Calculated properties

With r²SCAN and r²SCAN+rVV10, we obtain for PtOF2 (Pca21) a max. EO coefficient r_ij of 3.26 pm/V, a maximum electro-optic figure of merit n³r of 54.3 pm/V and a max. EO figure of merit n³r/ε_r (ε_r parallel to the field) of 6.68 pm/V.
Calculations on amorphous Ta₀.₆₂Ge₀.₁₇Ti₀.₁₃Hf₀.₀₈O₂.₃₁ with r²SCAN+rVV10 (remark: a learned potential made the glass) yield a density ρ of 6.498 g cm⁻³, a Young's modulus E of 81.545 GPa, an avg. CN of cations of 5.208, a mean bond length ⟨d⟩ of 1.922 Å and a formation energy per atom of -2.893 eV atom⁻¹.
Calculations on the (100) surface of ramsdellite MnO2 (Pnma) with r²SCAN+U yield a surface ionization energy of 7.43 eV.
With r²SCAN, we obtain for Zr₃Au on top of AlN (000-1) an interfacial energy per unit area (γ_int) of 1.70 J/m2.
With r²SCAN+rVV10, we obtain for CaMg₂Bi₂ (P-3m1) a dE_g/dP of -25.4 meV/GPa, a calculated hydrostatic deformation potential of the gap (dE_g/dlnV) of 1.01 eV, a calculated slope of the minimum direct gap vs. ln(V/V_0) of -4.04 eV and a modulus of hydrostatic compression of 39.9 GPa. As measured, it has a bulk modulus of 37 GPa (synchrotron XRD in a diamond anvil cell).
With r²SCAN, we obtain for Cu₄AlSi (Cmcm) a n(Cu 3d) per atom summed over filled states of 9.7, an occupied Cu 3d band center relative to the Fermi level of -3.71 eV, a n(Al 3p) per atom summed over filled states of 2.4, an occupied Al 3p band center relative to the Fermi level of -3.58 eV, a n(Si 3p) per atom summed over filled states of 3.3 and an occupied Si 3p band center relative to the Fermi level of -4.28 eV.
Calculations on CoSi2Bi (P-3) with r²SCAN+rVV10 yield a magnetic moment per atom of 0.00 μB per atom.
Calculations on Cu2Au3In (Cmmm) with r²SCAN yield an average interband contribution to Im(ε) in the 800–2500 nm range of 16.
With r²SCAN, we obtain for Sr₄Pd₅PtP₆ (Immm) an elastic constant C11 of 170 GPa, an elastic constant C12 of 64.7 GPa, an elastic constant C13 of 76.7 GPa, an elastic constant C22 of 147 GPa, an elastic constant C23 of 69.3 GPa and an elastic constant C33 of 193 GPa.
Calculations on W₄PCl₁₁ (P1) with r²SCAN+U+rVV10 yield a Pugh's ratio B/G of 2.02, a speed of sound (longitudinal) of 2.42 km/s, a sound velocity v_T (shear mode) of 1.32 km/s, a v_m of 1.48 km/s, a Debye temperature of 150 K and a minimum lattice contribution to the thermal conductivity of 0.33 W m-1 K-1.
Calculations on SnS₂ (R-3m) with r²SCAN and r²SCAN+rVV10 yield a static relative permittivity of 13.1. As measured, SnS2 (P-3m1) has a static permittivity of 6.2 (along c).
With DD-RSH-CAM, we obtain for Mo on C's site in 4H-SiC (P63mc) (site 2b at 1/3 2/3 0.44) (remark: further charges may be stable) a zero-phonon transition energy for hole capture by the q = 0 defect of 1.87 eV, an E_rel (h⁺ capture at q = 0) of 0.30 eV, a ⟨ħω⟩ (h⁺ capture, initial q = 0) of 75 meV, a Huang–Rhys factor S (lower bound, hole capture, q = 0) of 4.0, a classical barrier ΔE_b for non-radiative hole capture in the 0 charge state of 2.08 eV and a peak emission energy E_em for hole capture at charge 0 (if radiative) of 1.57 eV.
Calculations on Cd₃Be₅S₄Se₄ (P3m1) with HSE06 yield a CBM effective mass of 0.31 mₑ.
Calculations on Dy(IO₃)₃ (P2₁/c) with r²SCAN shifted to the HSE06 gap (remark: 4f levels left out) yield a direct absorption onset at α = 1 μm⁻¹ of 5.11 eV, a calculated absorption onset energy minus bandgap of 0.09 eV, a direct absorption onset at α = 10 μm⁻¹ of 5.25 eV, an α at 589 nm (direct transitions only) of 0.00 per μm and an ideal solar cell efficiency for a 0.5 μm thick absorber with direct absorption only of 0.0 %.
With r²SCAN+SOC, we obtain for p-type carriers in TbIrSi₃ (I4mm) (remark: The undoped crystal's own electrons and holes change the coefficient by 10 μV/K or more up to 10²¹ per cm³ at 300 K, up to 10²¹ at 600 K and up to 10²¹ at 900 K, and the second set's often at heavier doping and lower temperature too. Those values hang on the overlap, and on giving electrons and holes the same relaxation time. In the DFT code and without spin-orbit coupling, HSE06 gives these bands no gap) a maximum S²σ/τ at 300 K of 0.33 ×10¹⁰ W/(m K² s), a maximum S²σ/τ at 600 K of 0.81 ×10¹⁰ W/(m K² s) and a maximum S²σ/τ at 900 K of 1.2 ×10¹⁰ W/(m K² s).
With PBEsol+DMFT, we obtain for TaV3N3 (C2/m) a largest paramagnetic-state d-shell local moment at long times of 0.415 Bohr magnetons, a max. instantaneous d moment of 1.835 Bohr magnetons and a quasiparticle mass enhancement of 1.463.
With r²SCAN+U, we obtain for ZnMnTi(PO4)3 (Cc) an average Bader charge of Zn of 1.48 e, an average Bader charge of Mn of 1.98 e, an average Bader charge of Ti of 2.48 e, an average Bader charge of P of 3.90 e and an average Bader charge of O of -1.47 e.
Calculations on P63mc ZnO(10-10) on Fm-3m HfO2(111) with r²SCAN+rVV10 yield an ideal work of separation of 1.39 J/m2, a shortest film–substrate distance of 1.93 Å and an interface dipole (ID) of -0.30 eV.
With r²SCAN, we obtain for Ca₂Sb₂O₅ (Pnma) a ΔE_hull of 0.0 meV per atom, a cohesion energy of 4.93 eV atom⁻¹, a density ρ of 4.55 g cm⁻³ and a formation energy E_f calculated with spin–orbit coupling (SOC) of -2.316 eV atom⁻¹.
With HSE06+BSE, we obtain for orthorhombic tridymite (SiO₂) (C222₁) (-3% [001] uniaxial strain, lateral dimensions fixed) a ground-state direct-exciton binding energy of 1.303 eV and a RI at 589 nm (incl. excitons) of 1.538. Measurements on unstrained SiO2 (quartz, P3121) find a refractive index of 1.5 (rounded). Measurements on unstrained SiO2 (α-quartz, P3121) find an exciton binding energy of 0.6 eV (single crystal, approximate, absorption edge minus first exciton peak).
Calculations on ScSb (Pm-3m) with r²SCAN yield a g(E_F) of 0.78 per eV per atom.
Calculations on RuBr₃ (Pmmn) with r²SCAN+rVV10 yield a shear modulus of elasticity of 10.1 GPa, an elastic modulus of 25.7 GPa, a Poisson's ratio (μ) of 0.28, a density ρ of 5.35 g cm⁻³, a modulus of hydrostatic compression of 16.6 GPa and an A^U of 4.3. In the lab, it shows a density of 5.34 g/cm³ (single crystal, X-ray density) and a bulk modulus of 14 GPa (beta, chain structure with Ru-Ru dimers, 300 K, high-pressure synchrotron powder XRD).
Calculations on Cd₄Zn₄S₇Se (P3m1) with GGA-PBEsol (remark: without LO-TO splitting) yield a maximum zone-center phonon frequency (no LO-TO splitting) of 336 cm^-1.
With HSE06+D3, we obtain for SiSSe (P21/c) (+1% uniaxial strain along [001]) a calculated direct gap E_g,dir of 3.949 eV, a median of the energy distribution of optical transitions of 7.779 eV, an energy relative to the unstrained structure of 0.358 meV per atom and a uniaxial normal stress (compression negative) of 0.455 GPa.
With r²SCAN, we obtain for SnSbO₄ (I4₁md) a CIE L* of 48, an a* of -5, a b* of 26 and a chroma C* of 26.
With r²SCAN+SOC, we obtain for free carriers (electrons) in wurtzite CuI a maximum S²σ/τ at 300 K of 1.7 ×10¹⁰ W/(m K² s), a maximum S²σ/τ at 600 K of 4.7 ×10¹⁰ W/(m K² s) and a maximum S²σ/τ at 900 K of 8.5 ×10¹⁰ W/(m K² s).
With r²SCAN+rVV10, we obtain for AgCuBr₄ (C2/c) a hole effective mass along a of 0.52 mₑ, a b-axis hole mass m_h,b of 1.1 mₑ and an out-of-plane hole effective mass (⊥ ab) of 27 mₑ.
With r²SCAN, we obtain for Mg₃TcN₄ (Pmn2₁) a volume of 12.8 Å³ per atom.
With r²SCAN, we obtain for YFe₂GeC (Cmcm) an unscreened plasma frequency of 2.01 eV, an RMS Fermi velocity of 2.96 ×10⁵ m/s, a ρ_0 × λ of 38.6 ×10⁻¹⁶ Ω m², a lowest plasma frequency ω_p of 1.70 eV, a largest principal plasma frequency of 2.33 eV and a resistivity–mean free path product along the best axis of 29.7 ×10⁻¹⁶ Ω m².
With r²SCAN, we obtain for SrLaPt₂As₂ (P-3m1) a shear modulus of elasticity of 40.1 GPa, an elastic modulus of 105 GPa, a Poisson's ratio (μ) of 0.31, a density ρ of 9.17 g cm⁻³, a modulus of hydrostatic compression of 86.8 GPa and an A^U of 0.47.
Calculations on TaAu₂ (I4/mmm) with LDA yield a min. optical phonon freq. at Γ (imag. as negative) of 121.0 cm^-1.
With r²SCAN, we obtain for CaAl₄O₇ (C2/c) an enthalpy of formation of -3.32 eV atom⁻¹. As measured, it has a formation enthalpy of -950.7 kcal/mol, or -3.436 eV/atom (298 K).